First-principles data

r²SCAN gives tetragonal Au<sub>5</sub>Ca<sub>4</sub>In (space group P4/mmm, no. 123) a convex hull distance ΔE<sub>hull</sub> of 92 meV/atom, a cohesive energy of the solid of 3.50 eV per atom, a DOS at E<sub>F</sub> of 0.58 per eV per atom, a Sommerfeld parameter γ from the bare DOS at E<sub>F</sub> of 13.7 mJ/(mol K²), a crystal density of 9.15 g cm⁻³ and a formation energy with SOC of -0.715 eV per atom.
r²SCAN gives tetragonal Pd<sub>2</sub>TiZn<sub>3</sub> (space group P4mm, no. 99) a convex hull distance ΔE<sub>hull</sub> of 73 meV/atom, a cohesive energy of the solid of 3.31 eV per atom, a DOS at E<sub>F</sub> of 0.42 per eV per atom, a Sommerfeld parameter γ from the bare DOS at E<sub>F</sub> of 5.94 mJ/(mol K²) and a crystal density of 8.71 g cm⁻³.
r²SCAN gives Ba8IrIn2 (space group C2/m) a convex hull distance ΔE<sub>hull</sub> of 62 meV/atom, a cohesive energy of the solid of 2.84 eV per atom, a DOS at E<sub>F</sub> of 0.74 per eV per atom, a Sommerfeld parameter γ from the bare DOS at E<sub>F</sub> of 19.2 mJ/(mol K²), a crystal density of 5.36 g cm⁻³ and a formation energy with SOC of -0.268 eV per atom.
PBEsol predicts that ZrSe2 (space group C2/m) has a min. optical phonon freq. at Γ (imag. as negative) of 54.34 cm^-1, a mean linear thermal expansivity at 300 K of 12.41 ppm/°C, a Grüneisen γ(300 K) of 0.946, an isobaric heat capacity C<sub>p</sub> at T = 300 K of 72.33 J/(mol K) and a 298.15 K entropy of 114.93 J/(mol K).
r2SCAN+rVV10 gives Ag2Al2Te3S (space group C2) a S<sub>vib</sub>(50 K) of 62.4 J/(mol K), a S<sub>vib</sub>(100 K) of 136.0 J/(mol K), a S<sub>vib</sub>(200 K) of 242.4 J/(mol K), a S<sub>vib</sub>(298 K) of 313.6 J/(mol K), a S<sub>vib</sub>(600 K) of 447.2 J/(mol K) and a S<sub>vib</sub>(1000 K) of 548.0 J/(mol K).
r²SCAN gives Zn2MnAl3S8 (space group R-3m) a convex hull distance ΔE<sub>hull</sub> of 13 meV/atom, a cohesive energy of the solid of 4.02 eV per atom, a DOS at E<sub>F</sub> of 0.16 per eV per atom, a Sommerfeld parameter γ from the bare DOS at E<sub>F</sub> of 5.2 mJ/(mol K²) and a crystal density of 3.44 g cm⁻³.
PBEsol+DMFT predicts that tetragonal AlNSc<sub>2</sub>Ti (space group P4/mmm, no. 123) has a Sommerfeld coefficient of 8.990 mJ/(mol K²).
r²SCAN predicts that Y2Pt3AuSn4 (space group P-4m2) has a convex hull distance ΔE<sub>hull</sub> of 126 meV/atom, a cohesive energy of the solid of 4.93 eV per atom, a DOS at E<sub>F</sub> of 0.37 per eV per atom, a Sommerfeld parameter γ from the bare DOS at E<sub>F</sub> of 8.8 mJ/(mol K²), a crystal density of 10.8 g cm⁻³ and a formation energy with SOC of -0.744 eV per atom.
r²SCAN predicts that LiAc2PtO6 (space group P21/c) has a convex hull distance ΔE<sub>hull</sub> of 0.0 meV/atom, a cohesive energy of the solid of 5.61 eV per atom, a DOS at E<sub>F</sub> of 0.52 per eV per atom, a Sommerfeld parameter γ from the bare DOS at E<sub>F</sub> of 12.2 mJ/(mol K²), a crystal density of 9.82 g cm⁻³ and a formation energy with SOC of -2.487 eV per atom.
r²SCAN predicts that cubic Si<sub>3</sub>Y<sub>4</sub> (space group I-43d, no. 220) has a convex hull distance ΔE<sub>hull</sub> of 6 meV/atom, a cohesive energy of the solid of 5.18 eV per atom, a DOS at E<sub>F</sub> of 0.07 per eV per atom, a Sommerfeld parameter γ from the bare DOS at E<sub>F</sub> of 1.12 mJ/(mol K²) and a crystal density of 4.30 g cm⁻³.
PET-OMAD-S (machine-learned potential) predicts that CaPtO3 (space group Cmcm) has a mean linear thermal expansivity at 300 K of 7.957 ppm/°C, a Grüneisen γ(300 K) of 1.332, an isobaric heat capacity C<sub>p</sub> at T = 300 K of 96.40 J/(mol K) and a 298.15 K entropy of 92.35 J/(mol K). In experiments on it, the Grüneisen parameter is 1.16 (291 K, expansion and compression by neutron powder diffraction).
r²SCAN predicts that Na2PdF4 (space group P21/c) has a C<sub>V</sub>,m at 50 K of 32.9 J/(mol K), a C<sub>V</sub>,m at 100 K of 81.2 J/(mol K), a C<sub>V</sub>,m at 200 K of 132.3 J/(mol K), a C<sub>V</sub>,m at 298 K of 151.9 J/(mol K), a C<sub>V</sub>,m at 600 K of 168.0 J/(mol K) and a C<sub>V</sub>,m at 1000 K of 172.2 J/(mol K).
r²SCAN gives tetragonal AlAuCu (space group I4mm, no. 107) a convex hull distance ΔE<sub>hull</sub> of 13 meV/atom, a cohesive energy of the solid of 3.92 eV per atom, a DOS at E<sub>F</sub> of 0.25 per eV per atom, a Sommerfeld parameter γ from the bare DOS at E<sub>F</sub> of 1.74 mJ/(mol K²), a crystal density of 11.08 g cm⁻³ and a formation energy with SOC of -0.305 eV per atom.
r2SCAN, harmonic, at constant volume gives cubic AgCu<sub>4</sub>Ti (space group F-43m, no. 216) a harmonic phonon specific heat C<sub>ph</sub> at 298 K using the r2SCAN functional of 141.0 J/(mol K).
r²SCAN gives NaSrRu2O8 (space group I-4) a convex hull distance ΔE<sub>hull</sub> of 25 meV/atom, a cohesive energy of the solid of 4.67 eV per atom, a DOS at E<sub>F</sub> of 0.39 per eV per atom, a Sommerfeld parameter γ from the bare DOS at E<sub>F</sub> of 10.9 mJ/(mol K²) and a crystal density of 4.31 g cm⁻³.
r2SCAN, harmonic, at constant volume gives rhombohedral CaHfO<sub>3</sub> (calcium hafnate) (space group R-3, no. 148) a harmonic phonon specific heat C<sub>ph</sub> at 298 K using the r2SCAN functional of 98.0 J/(mol K).
PBEsol+DMFT predicts that the (010) monoclinic CFe<sub>2</sub>Sc<sub>2</sub>Sn<sub>2</sub> surface (space group C2/m, no. 12) (thickness t = 5.1 Å) has a Sommerfeld coefficient of 76.79 mJ/(mol K²).
r²SCAN predicts that orthorhombic Ga<sub>2</sub>NiSc<sub>5</sub> (space group Pbam, no. 55) has a convex hull distance ΔE<sub>hull</sub> of 56 meV/atom, a cohesive energy of the solid of 4.30 eV per atom, a DOS at E<sub>F</sub> of 0.69 per eV per atom, a Sommerfeld parameter γ from the bare DOS at E<sub>F</sub> of 12.96 mJ/(mol K²) and a crystal density of 4.47 g cm⁻³.
r2SCAN+rVV10 predicts that cubic Pu<sub>3</sub>Sb (space group Pm-3m, no. 221) has a convex hull distance ΔE<sub>hull</sub> of 0.0 meV/atom, a cohesive energy of the solid of 4.13 eV per atom, a DOS at E<sub>F</sub> of 3.00 per eV per atom, a Sommerfeld parameter γ from the bare DOS at E<sub>F</sub> of 28.24 mJ/(mol K²), a crystal density of 13.4 g cm⁻³ and a formation energy with SOC of -0.587 eV per atom.
r²SCAN gives monoclinic Ag<sub>9</sub>Ti (space group C2/m, no. 12) a convex hull distance ΔE<sub>hull</sub> of 56 meV/atom, a cohesive energy of the solid of 3.01 eV per atom, a DOS at E<sub>F</sub> of 0.40 per eV per atom, a Sommerfeld parameter γ from the bare DOS at E<sub>F</sub> of 9.3 mJ/(mol K²) and a crystal density of 9.83 g cm⁻³.
r2SCAN+rVV10 predicts that glassy Zr-doped TiO<sub>2</sub> (17 cation % Zr) (remark: a learned potential made the glass) has a vibrational entropy at 300 K of 2.06 k_B per atom and a zero-point energy of 73.8 meV/atom.
r²SCAN predicts that L21 AlCo<sub>2</sub>Mn has a convex hull distance ΔE<sub>hull</sub> of 0.0 meV/atom, a cohesive energy of the solid of 4.42 eV per atom, a DOS at E<sub>F</sub> of 0.41 per eV per atom, a Sommerfeld parameter γ from the bare DOS at E<sub>F</sub> of 3.88 mJ/(mol K²) and a crystal density of 7.31 g cm⁻³.
r²SCAN predicts that tetragonal Al<sub>2</sub>Tm<sub>3</sub> (space group P4<sub>2</sub>/mnm, no. 136) has a convex hull distance ΔE<sub>hull</sub> of 11 meV/atom, a DOS at E<sub>F</sub> of 0.61 per eV per atom, a Sommerfeld parameter γ from the bare DOS at E<sub>F</sub> of 7.15 mJ/(mol K²), a crystal density of 7.61 g cm⁻³ and a M<sub>tot</sub> (excl. 4f) of 0.00 μB per formula unit.
PBEsol+DMFT predicts that orthorhombic MoNbPt<sub>4</sub> (space group Pmmm, no. 47) has a Sommerfeld coefficient of 9.492 mJ/(mol K²).
PBEsol+DMFT predicts that the (110) cubic FeTa surface (space group Pm-3m, no. 221) (thickness t = 10.7 Å) has a Sommerfeld coefficient of 7.786 mJ/(mol K²).
r2SCAN+U predicts that monoclinic Ca<sub>3</sub>Fe<sub>4</sub>LaO<sub>12</sub> (space group Pm, no. 6) has a convex hull distance ΔE<sub>hull</sub> of 1 meV/atom, a DOS at E<sub>F</sub> of 0.03 per eV per atom, a Sommerfeld parameter γ from the bare DOS at E<sub>F</sub> of 1.4 mJ/(mol K²) and a crystal density of 5.04 g cm⁻³.
r²SCAN predicts that MnPd4Zn5 (space group P4/mmm) has a convex hull distance ΔE<sub>hull</sub> of 20 meV/atom, a cohesive energy of the solid of 3.18 eV per atom, a DOS at E<sub>F</sub> of 0.35 per eV per atom, a Sommerfeld parameter γ from the bare DOS at E<sub>F</sub> of 8.3 mJ/(mol K²) and a crystal density of 9.57 g cm⁻³.
PBEsol+DMFT predicts that V3FeCo4 (space group I4/mmm) (at 5 GPa) has a Sommerfeld coefficient of 29.328 mJ/(mol K²).
r²SCAN gives Rb3Hg4F12 (space group Im-3) a convex hull distance ΔE<sub>hull</sub> of 2 meV/atom, a cohesive energy of the solid of 2.77 eV per atom, a DOS at E<sub>F</sub> of 0.27 per eV per atom, a Sommerfeld parameter γ from the bare DOS at E<sub>F</sub> of 12.3 mJ/(mol K²), a crystal density of 5.99 g cm⁻³ and a formation energy with SOC of -1.999 eV per atom.
PET-OMAD-S (machine-learned potential) predicts that hexagonal tungsten disilicide (WSi2) (space group P6<sub>2</sub>22, no. 180) has a min. optical phonon freq. at Γ (imag. as negative) of 140.2 cm^-1, a mean linear thermal expansivity at 300 K of 7.537 ppm/°C, a CTE perpendicular to c at 300 K of 8.204 ppm/°C, a c-axis coefficient of thermal expansion (CTE) at 300 K of 6.202 ppm/°C, a Grüneisen γ(300 K) of 1.815 and an isobaric heat capacity C<sub>p</sub> at T = 300 K of 65.37 J/(mol K). In the lab, WSi2 (C11b, I4/mmm) shows a linear thermal expansion coefficient of 8.28 10⁻⁶/K. In the lab, WSi2 (I4/mmm) shows a linear thermal expansion coefficient of 11.3 10⁻⁶/K (along c) and a heat capacity of 64.27 J/(mol K) (298.15 K). In the lab, WSi2 (tetragonal, I4/mmm) shows a linear thermal expansion coefficient of 7.5 10⁻⁶/K (single crystal, in the basal plane, 293 to 1073 K).
r²SCAN predicts that hexagonal SrGa<sub>2</sub> (strontium digallide) (space group P6/mmm, no. 191) has a convex hull distance ΔE<sub>hull</sub> of 0.0 meV/atom, a cohesive energy of the solid of 3.09 eV per atom, a DOS at E<sub>F</sub> of 0.38 per eV per atom, a Sommerfeld parameter γ from the bare DOS at E<sub>F</sub> of 2.73 mJ/(mol K²) and a crystal density of 4.90 g cm⁻³.
r²SCAN gives cubic Co<sub>2</sub>NbSn (space group Fm-3m, no. 225) a convex hull distance ΔE<sub>hull</sub> of 95 meV/atom, a cohesive energy of the solid of 4.92 eV per atom, a DOS at E<sub>F</sub> of 0.35 per eV per atom, a Sommerfeld parameter γ from the bare DOS at E<sub>F</sub> of 3.28 mJ/(mol K²), a crystal density of 9.36 g cm⁻³ and a formation energy with SOC of -0.128 eV per atom. When Co2NbSn (Fm-3m) is measured, the density is 9.43 g/cm³ (AlCu2Mn type, X-ray density).